1. Li5MgSnBi (space group R3m): hybrid DFT (HSE06) mean atomic volume 19.0 Å³ per atom
2. rhombohedral LaAuS₂ (space group R-3m): DFT (r2SCAN) mean atomic volume 31.2 Å³ per atom
3. AlSb, +3% uniaxial strain along [001]: SCAN mean atomic volume 29.7 Å³ per atom [observed: unstrained AlSb (F-43m): volume = 28.86 Å³/atom (diffraction)]
4. Ruddlesden-Popper Ba2PbO4 (space group I4/mmm): DFT (r2SCAN) mean atomic volume 17.8 Å³ per atom [observed: volume = 17.44 Å³/atom (diffraction)]